{"compound": "AlAu4Cu3", "space_group": "No. 139", "system": "(100) face", "method": "DFT (r2SCAN)", "work function φ [eV]": 4.83}
{"compound": "Ba2MgGa2", "space_group": "Immm", "method": "DFT (r2SCAN)", "modulus of the magnesium nuclear quadrupole coupling e²Qq/h [MHz]": 13.5, "highest Mg NQR frequency [MHz]": 3.74, "EFG tensor eigenvalue Vzz for Ga [×10²¹ V/m²]": 3.83, "asymmetry parameter of the electric field gradient at Ga": 0.24, "modulus of the gallium nuclear quadrupole coupling e²Qq/h [MHz]": 15.8, "highest Ga NQR frequency [MHz]": 7.99}
{"compound": "junction between CdSe and Zn0.5625Mg0.4375Se0.8125Te0.1875 grown on ZnTe(110)", "method": "HSE06 with spin–orbit coupling", "conduction band offset (Zn0.5625Mg0.4375Se0.8125Te0.1875 relative to CdSe) [eV]": 0.671, "valence band offset (CdSe relative to Zn0.5625Mg0.4375Se0.8125Te0.1875) [eV]": -0.0846, "calculated energy gap of CdSe [eV]": 1.38, "calculated energy gap of Zn0.5625Mg0.4375Se0.8125Te0.1875 [eV]": 1.97}
{"compound": "Ga3In3Sb2P4", "space_group": "No. 8", "method": "DFT (PBEsol)", "lowest Γ-point phonon frequency excluding acoustic modes (imaginary reported as negative) [cm^-1]": 29.26}
{"compound": "PtVTa2N", "space_group": "No. 123", "method": "DFT (r2SCAN)", "magnitude of the spin contribution to the vanadium magnetic moment in the presence of SOC [Bohr magnetons]": 1.28}
{"compound": "double perovskite Ba2YSbO6", "space_group": "Fm-3m", "system": "Y on Sb's site", "method": "r2SCAN with HSE06 band edges", "(2-/-) double acceptor level above the valence band [eV]": 1.17, "(2-/-) double acceptor level below the conduction band [eV]": 4.56}
{"compound": "uranium nitride chloride", "space_group": "No. 129", "method": "rVV10+SOC", "net magnetization [μ_B/atom]": 0.56}
{"compound": "In2Nb3ZrC2", "space_group": "No. 156", "method": "DFT (r2SCAN)", "average volume per atom [A^3/atom]": 16.4}
{"compound": "film of RbLaO2(10-14) [R-3m] on CuAlS2(110) [I-42d]", "method": "r2SCAN+rVV10", "W_sep [J/m2]": 0.97, "closest atomic contact across the interface [Å]": 1.72, "interface dipole potential [eV]": -2.86}
{"compound": "europium diselenide", "space_group": "No. 140", "method": "PBE0", "ΔEf [eV per atom]": -1.50}
{"compound": "AgGaSn", "space_group": "P4/nmm", "method": "DFT (r2SCAN)", "free-carrier plasma frequency [eV]": 7.95, "root-mean-square Fermi velocity [×10⁵ m/s]": 11.9, "ρλ [×10⁻¹⁶ Ω m²]": 9.74, "smallest principal plasma frequency [eV]": 5.95, "max. plasma freq. [eV]": 8.78, "ρ0λ along the best axis [×10⁻¹⁶ Ω m²]": 8.19}
{"compound": "zinc monoarsenide", "space_group": "No. 61", "system": "-1.6% uniaxial strain parallel to [010]", "method": "hybrid DFT (HSE06)", "calculated Eg [eV]": 0.93, "expt.": "unstrained ZnAs (Pbca): band gap = 0.9 eV (diffuse reflectance)"}
{"compound": "Pd9Mg2As", "space_group": "No. 123", "method": "DFT (r2SCAN)", "mean Mg Bader volume [Å3]": 5.4, "mean Pd Bader volume [Å3]": 17.3, "mean As Bader volume [Å3]": 15.1}
{"compound": "CrCu3S4", "space_group": "No. 215", "method": "DFT (r2SCAN)", "net magnetization [μ_B/atom]": 0.12}
{"compound": "PtLi5O4", "space_group": "No. 2", "method": "DFT (r2SCAN)", "E_above_hull [meV per atom]": 75, "cohesive energy [eV per atom]": 4.14, "mass per unit volume [g/cm3]": 5.17, "formation enthalpy with spin-orbit coupling [eV per atom]": -1.653}
{"compound": "NiAs-type scandium monotelluride", "space_group": "No. 194", "method": "DFT (LDA)", "lowest Γ-point phonon frequency excluding acoustic modes (imaginary reported as negative) [cm^-1]": 123.8}